Computed values

| crystal | space group | theory | volume [Å³ per atom] | measured |
|---|---|---|---|---|
| lanthanum scandate | P-6m2 | DFT (PBEsol) | 18.3 | LaScO3 (Pnma): volume 13.31 Å³/atom (diffraction) |